Computed values

Within DFT (r2SCAN), Rh5Cu2 in Immm is found to have a volume per atom of 13 Å3/atom.
Within r²SCAN+SOC, MgZr2C in R-3m is found to have a volume per atom of 19 Å3/atom.
Am4Cm6O19 in Cm was studied in DFT (r2SCAN), where its volume per atom equals 14 Å3/atom.
FeSeO4 in Cmcm was studied in r²SCAN+U, where its volume per atom equals 13 Å3/atom.
MoFe in R-3m was studied in DFT (r2SCAN), where its volume per atom equals 13 Å3/atom.
Na3LiF4 in Cmmm was studied in DFT (r2SCAN), where its volume per atom equals 11 Å3/atom.
Within rigid-ion Morse (force field), ZrO2 in C2/m is found to have a volume per atom of 15 Å3/atom. Experiment gives ZrO2 (P21/c) a volume of 11.73 Å³/atom (298 K, diffraction).
HgZn2Sn2Te5 in Imm2 was studied in hybrid DFT (HSE06), where its volume per atom equals 28 Å3/atom.
BaC2 in C2/c was studied in hybrid DFT (HSE06), where its volume per atom equals 23 Å3/atom.
SiPb in Iba2 was studied in HSE12s, where its volume per atom equals 27 Å3/atom.
Within DFT (r2SCAN), Ti6Ni7Al16 in Fm-3m is found to have a volume per atom of 14 Å3/atom.
LiY5Mo2O12 in Cm was studied in r²SCAN+U, where its volume per atom equals 13 Å3/atom.
CuSnBi in I4mm was studied in rVV10, where its volume per atom equals 24 Å3/atom.
Within DFT (r2SCAN), RbCdYBr5Cl in P1 (uniaxial strain ε = +2% along [001]) is found to have a volume per atom of 37 Å3/atom.
Within r²SCAN-L, Sc2GaN3 in P3m1 is found to have a volume per atom of 13 Å3/atom.
Ba4MgCd in P4/mmm was studied in DFT (r2SCAN), where its volume per atom equals 49 Å3/atom.
Within DFT (PBEsol), CdSnHg2Se4 in Pmn21 is found to have a volume per atom of 30 Å3/atom.
Zn3NCl2I in Pm was studied in vdW-DF3-opt2, where its volume per atom equals 21 Å3/atom.
Within DFT (r2SCAN), NbPd2Au6 in C2/m is found to have a volume per atom of 17 Å3/atom.
MnNi2Ir in P4/mmm was studied in DFT (r2SCAN), where its volume per atom equals 12 Å3/atom.
Within DFT (r2SCAN), Ba2Ag6As5 in I4/mmm is found to have a volume per atom of 23 Å3/atom.
SiCCl3F3 in C2/m was studied in r²SCAN+rVV10, where its volume per atom equals 20 Å3/atom. Measurements on it find a volume of 21.24 Å³/atom (diffraction).
CuO in P42/mmc ((100)-plane biaxial strain: +4.5%) was studied in DFT (r2SCAN), where its volume per atom equals 11 Å3/atom. In experiments on unstrained CuO (C2/c), the volume is 10.13 Å³/atom (diffraction).
Lu2MnCo2 in Immm was studied in DFT (PBEsol), where its volume per atom equals 16 Å3/atom.